First-principles data

## fresnoite-type (NH4)2V3O8
r²SCAN+U+rVV10 results
atomic volume: 10.2 Å^3/atom
measured: volume = 10.51 Å³/atom (diffraction)

## Hf3N [P6322]
r²SCAN+rVV10 results
atomic volume: 17.2 Å^3/atom

## rhombohedral Co3Ni2Cu2 [R3m], at 9 GPa
EAM (force field) results
atomic volume: 10.7 Å^3/atom

## orthorhombic LaVSe3 [Pnma]
r²SCAN results
atomic volume: 22.8 Å^3/atom

## ScTiCuGa [F-43m]
r²SCAN results
atomic volume: 16.5 Å^3/atom

## monoclinic Sr7PdGa16Te16Se16 [P2]
HSEsol results
atomic volume: 29.0 Å^3/atom

## YInHfTe5 [P3m1]
r²SCAN+rVV10 results
atomic volume: 33.9 Å^3/atom

## tetragonal Li6Mg6GaAlP8 [I-4m2]
r²SCANh results
atomic volume: 18.4 Å^3/atom